CoPdCu₃Zn₃ (R3m, No. 160) by r2SCAN -> maximum on-site magnetic moment 1.70 μ_B, μ_0M_s 0.00 T, absolute spin polarisation at the Fermi level 0.00 %, energetic preference for ferromagnetism over the lowest-lying alternative ordering -21 meV per magnetic atom
Al2In2BiAsSb2 (Fmm2) by HISS -> calculated band gap Eg 1.13 eV
Ta₄Au (Fmmm, No. 69), (001)-plane biaxial strain: +1.6% by r2SCAN -> calculated band gap Eg 0.00 eV
C₁₂H₁₁NO₃ (P1̄, No. 2) by r²SCAN+rVV10 shifted to the HSE06 gap -> refractive index at 589 nm in a direction 19° from the b axis 1.55, n (λ = 589 nm, E nearly ⊥ bc) 1.95, refractive index at 589 nm at 30° to the c axis 2.15
ScInO (R3̄m, No. 166) by r2SCAN -> unscreened Drude plasma frequency ħω_p 4.59 eV, minimum Drude plasma frequency over polarization directions 1.62 eV, lowest-energy plasmon 12.60 eV, −ε′/ε″ (633 nm) 0.14, αs (opaque sample) 39 %, visible light transmittance of a 10 nm film 27 %
MgAu(111)/CaI₂(0001) stack by r²SCAN+rVV10 (remark: this method failed a lab check: work of separation) -> separation work 0.298 J/m^2
TaNiAu (Imm2, No. 44) by r2SCAN -> R(450 nm) 55 %, R(550 nm) 50 %, R(633 nm) 49 %, R(650 nm) 49 %
CsCu2Se2 (I4/mmm) by r2SCAN -> lowest principal plasma energy 1.04 eV, ratio of the second-largest to the largest principal plasma energy 1, total solar absorptance of a smooth, flat surface 72 %, light transmittance τv of a layer of thickness 200 nm under daylight illumination 8 %, −ε′/ε″ (555 nm) 0.00, reflectance at 555 nm 24 %
GdSiO3(OH) (P21/c) by r2SCAN -> Si 3p PDOS per atom integrated over occupied states 0.9, barycentre of the filled part of the Si 3p band referenced to the valence band edge Ev -4.00 eV, O 2p PDOS per atom integrated over occupied states 5.0, barycentre of the filled part of the O 2p band referenced to the valence band edge Ev -2.57 eV
BaGa₂Te₄ (Cccm, No. 66), hole-type charge carriers by r²SCAN + spin-orbit coupling (remark: The undoped crystal's own electrons and holes change the coefficient by 10 μV/K or more up to 10¹⁸ per cm³ at 600 K and up to 10¹⁹ at 900 K, and the second set's often at heavier doping and lower temperature too. Those values, of which some even have their sign reversed, hang on the gap, and on giving electrons and holes the same relaxation time. r2SCAN usually makes a gap too narrow. HSE06 gives these bands a gap of 0.95 eV) -> thermopower at 600 K for a doping level of 1e+18 cm⁻³ 589 μV/K, thermopower at 600 K for a doping level of 1e+19 cm⁻³ 430 μV/K, thermopower at 600 K for a doping level of 1e+20 cm⁻³ 237 μV/K, thermopower at 600 K for a doping level of 1e+21 cm⁻³ 80 μV/K
IrPtRh₄Ni₂Al₈ (Imm2, No. 44), uniaxial ε_[001] = -4.5%, ε⊥ = 0 by MACE-MPA-0 (machine-learned potential) -> energy relative to the unstrained structure 30.60 meV atom⁻¹, uniaxial normal stress (compression negative) -17.29 GPa
c-BN(110)–Ti₂Pd₃ interface by r2SCAN -> interfacial energy per unit area (γ_int) 2.80 J/m^2
C₁₂H₁₀N₂O₅ (P1̄, No. 2) by r²SCAN+rVV10 -> C 2p PDOS per atom integrated over occupied states 2.7, barycentre of the filled part of the C 2p band referenced to the valence band edge Ev -5.09 eV, H 1s PDOS per atom integrated over occupied states 0.6, barycentre of the filled part of the H 1s band referenced to the valence band edge Ev -6.29 eV, O 2p PDOS per atom integrated over occupied states 4.6, barycentre of the filled part of the O 2p band referenced to the valence band edge Ev -3.33 eV
CaBi4O8 (P-1) by r2SCAN -> net spin moment 0.00 Bohr magnetons per atom
MoSi2-type Ti₂Zn, (101) facet, outermost layer a half-occupied layer of Zn, subsurface Ti by r2SCAN -> workfunction 3.96 eV
Cu₈Ga₂Si (C2/m, No. 12) by r2SCAN -> R(450 nm) 56 %, R(550 nm) 61 %, R(633 nm) 68 %, R(650 nm) 70 %
magnesium metasilicate ilmenite by PBEsol -> lattice parameter a 4.746 Å, c-axis lattice parameter 13.592 Å; vs observed: a = 4.722, c = 13.56 Å (ilmenite, hexagonal setting, powder X-ray diffraction)
Ag₂CdGeS₃Se (Cm, No. 8) by PBEsol -> bulk elastic modulus 61 GPa
Tl₂BiSbSe₄ (Imma, No. 74) by r²SCAN+rVV10 -> Sb 5s PDOS per atom integrated over occupied states 1.9, band center ε_5s − EF of occupied Sb states -8.67 eV, Sb 5p PDOS per atom integrated over occupied states 2.4, Se 4p PDOS per atom integrated over occupied states 4.5, band center ε_4p − EF of occupied Se states -2.95 eV
Hg4ZnS2Te3 (R3m) by r2SCAN -> heat of formation -0.25 eV atom⁻¹
magnesium thioaluminate (R3̄m, No. 166), for T = 300 K by r²SCAN+rVV10 -> phononic part of the thermal conductivity 18 W/mK, lattice contribution to thermal conductivity in the isotopically pure limit 18 W/mK, lattice thermal conductivity κL for 100 nm grains 11 W/mK, phonon thermal diffusivity Dph 11 mm²/s, volumetric heat capacity at constant volume 1.72 MJ/(m³ K), anharmonic phonon linewidth as a percentage of phonon frequency (weighted by heat capacity) 1.0
hexagonal LiZnSb (P63mc) by r2SCAN -> modulus of rigidity (G) 31.5 GPa, E 78.5 GPa, Poisson ratio (ν) 0.25, crystal density 5.31 g/cc, B 51.2 GPa, Ranganathan–Ostoja-Starzewski anisotropy index 0.22; vs observed: density 5.222 g/cm³ (GaGeLi type)
C₁₃H₁₅FN₂O₂ (C2/c, No. 15) by r²SCAN+rVV10 -> me* 5.20 mₑ
Fe2Al3Si3 (P21/c) by r2SCAN -> heat of formation -0.21 eV atom⁻¹